Simulation summary

crystal & symmetry & system & functional & remark & result & measured \\
\hline
CaWSe4 & I41/a & - & optB88-vdW & - & average electron effective mass 0.78 m₀ & - \\
CdSO₄ & No. 63 & at T = 300 K & DFT (r2SCAN) & - & median group velocity of heat-carrying phonons along the direction of lowest thermal conductivity 1.8 km s⁻¹; κ-weighted median phonon lifetime for transport along the least conductive direction 5.6 ps & - \\
Sr₂Pd₅Ga₄ & No. 69 & - & DFT (r2SCAN) & - & spectral width of the indefinite-permittivity range 0.00 eV; avg. Im ε_inter for λ from 800 to 2500 nm 45 & - \\
Ta₉O₂₁(AsO₄) & No. 82 & - & DFT (r2SCAN) & - & G 85.8 GPa; E 224 GPa; Poisson's ratio ν 0.30; mass density 7.41 g/cc; bulk modulus (K) 189 GPa; Ranganathan–Ostoja-Starzewski anisotropy index 1.4 & - \\
MgPdRh₂O₆ & No. 65 & - & DFT (r2SCAN) & - & formation energy -1.23 eV/atom & - \\
ZrNbAl₄ & No. 216 & Sc dopant on a Zr site (Sc_Zr), 1/4 substitution & PBEsol+DMFT & - & largest paramagnetic-state d-shell local moment at long times 0.091 μB; instantaneous d-shell moment (maximum over sites) 1.749 μB & - \\
CuGaCr4S8 & F-43m & - & r2SCAN and HSE06 & - & static relative permittivity 10.3 & - \\
TiNF & No. 59 & at T = 300 K & r2SCAN+rVV10 & - & lattice thermal conductivity along the a axis within a single 100 nm grain 13 W/mK; κL along b in a single 100 nm grain 8.5 W/mK; intragranular κ_lat along the c axis (grain size 100 nm) 1.5 W/mK & - \\
Sr2NbN3 & C2/c & - & DFT (r2SCAN) & - & electronic dielectric constant 5.55; phonon contribution to the static permittivity 9.27; refraction index 2.36; n_max − n_min 0.072; normal-incidence reflectivity from ε∞ 0.163; electronic polarizability αe 15.3 Å³ per formula unit & - \\
BaEuInNbO₆ & No. 216 & - & r2SCAN shifted to the HSE06 gap & - & refractive index extrapolated to infinite wavelength 2.07; electronic dielectric constant 4.28; index of refraction at 589 nm 2.15; Vd 11; photon energy at which the direct absorption coefficient reaches 1 μm⁻¹ 2.87 eV; computed absorption onset relative to the band gap 0.03 eV & - \\
TlMgInCl₆ & No. 149 & - & DFT-PBEsol & - & minimum optical phonon frequency ω_min at the Γ point (imaginary modes negative) 37.42 cm^-1; average high-frequency dielectric constant 3.279; isotropically averaged refractive index n(λ → ∞) 1.811; double refraction (ne − no) -0.009 & - \\
CaHAsO4·2H2O & Cc & - & r2SCAN+rVV10 & - & energy above the hull (EAH) 1 meV/atom; energy of cohesion 4.22 eV/atom; mass density 2.84 g/cc & density 2.68 g/cm³ (pharmacolite, monoclinic) \\
Mg2GeSiN4 & Pmn21 & - & DFT (r2SCAN) & - & powder SHG coefficient 0.89 pm/V; maximum second-order NLO coefficient d for co-polarized fundamental and SH waves 1.40 pm/V; Miller's delta 0.023 pm/V & - \\
Zr₂NbRh & No. 123 & - & DFT-PBEsol & - & minimum optical phonon frequency ω_min at the Γ point (imaginary modes negative) 118.3 cm^-1; phonon-limited basal-plane resistivity at 300 K 33.56 μΩ cm; phonon contribution to the c-axis resistivity at 300 K 51.48 μΩ cm; electron-phonon interaction constant lambda 0.878; 300 K electron mean free path 2.698 nm & - \\
SrWN₃ & No. 1 & at T = 600 K & DFT (r2SCAN) & - & median group velocity vg of the heat carriers in the direction of maximum thermal conductivity 2.0 km s⁻¹; τ_median of heat carriers along the axis of largest κ 4.0 ps & - \\
HgZnSTe & No. 160 & - & MACE-MPA-0 (machine-learned potential) & - & minimum optical phonon frequency ω_min at the Γ point (imaginary modes negative) 22.52 cm^-1 & - \\
CuV₈O₂₀ & No. 25 & - & DFT (r2SCAN) & - & mass density 3.52 g/cc; energy above the convex hull of competing phases 25 meV/atom; energy of cohesion 5.76 eV/atom; density of states at the Fermi level 0.17 per eV per atom & - \\
MoNi & No. 63 & - & DFT (r2SCAN) & - & V/N 12.9 Å³ per atom & - \\
NpPuCl₅ & No. 11 & - & r2SCAN+rVV10 & - & energy above the hull (EAH) 42 meV/atom; energy of cohesion 4.59 eV/atom; mass density 5.92 g/cc; formation energy per atom including spin-orbit coupling -2.353 eV/atom & - \\
Zn₂Te₂O₇ & No. 1 & - & DFT (r2SCAN) & - & splitting of the top two valence bands 0.19 eV & - \\
Ba2CuMgV2F14 & C2/c & - & r2SCAN+U shifted to the HSE06 gap & - & photon energy at which the direct absorption coefficient reaches 1 μm⁻¹ 3.19 eV; computed absorption onset relative to the band gap 0.00 eV; photon energy at which the direct absorption coefficient reaches 10 μm⁻¹ 3.27 eV; α at 589 nm (direct transitions only) 0.00 per μm; maximum theoretical PV efficiency for a 0.5-micrometer-thick absorber (direct absorption only) 1.5 % & - \\
Cr₂TiS₄ & No. 12 & - & r2SCAN+SOC & - & spin magnetization 0.75 T & - \\
Ta₂V₃C₄ & No. 12 & - & DFT (r2SCAN) & - & V/N 10.6 Å³ per atom & - \\
Rh4AlGa3Ge2 & Cm & - & DFT (r2SCAN) & - & computed bandgap 0.00 eV & - \\
Nb(100) (Im3̄m)/Ca₂Ta₂O₇(100) (Fd3̄m) interface & - & - & r2SCAN+rVV10 with HSE06 band edges & this method failed a lab check: a barrier's change between two metals on one substrate & electron Schottky barrier 0.27 eV; hole Schottky barrier 3.44 eV & - \\
Li₂ZnGeBr₆ & No. 1 & - & r2SCAN+rVV10 shifted to the HSE06 gap & - & photon energy at which the direct absorption coefficient reaches 1 μm⁻¹ 4.19 eV; computed absorption onset relative to the band gap 0.21 eV; photon energy at which the direct absorption coefficient reaches 10 μm⁻¹ 4.26 eV; α at 589 nm (direct transitions only) 0.00 per μm; maximum theoretical PV efficiency for a 0.5-micrometer-thick absorber (direct absorption only) 0.0 % & - \\
MnInBr₂F & No. 123 & - & r2SCAN+U+rVV10 & - & me* in the ab plane 0.32 m₀; electron effective mass me* along the c direction 0.16 m₀ & - \\
(H3O)2KAlF6 & Pa-3 & - & DFT (r2SCAN) & - & V/N 9.9 Å³ per atom & volume 10.10 Å³/atom (diffraction) \\
Ba₂Bi₂O₂Se₃ & No. 12 & - & r2SCAN+rVV10 shifted to the HSE06 gap & - & computed absorption onset relative to the band gap 0.12 eV; photon energy at which the direct absorption coefficient reaches 10 μm⁻¹ 2.67 eV; α at 589 nm (direct transitions only) 1.6 per μm; maximum theoretical PV efficiency for a 0.5-micrometer-thick absorber (direct absorption only) 20.7 % & - \\
Sr₂Fe₂OS₂F₂ & No. 139 & - & DFT (r2SCAN) & - & G 43.7 GPa; E 111 GPa; Poisson's ratio ν 0.27; mass density 4.62 g/cc; bulk modulus (K) 76.1 GPa; Ranganathan–Ostoja-Starzewski anisotropy index 0.29 & - \\
Na2MgGeTe4 & I-4 & - & DFT (r2SCAN) & - & formation energy -0.72 eV/atom & - \\
MnFe2Ga3 & Cmmm & - & DFT (r2SCAN) & - & net magnetic moment μ 0.00 Bohr magnetons per atom & - \\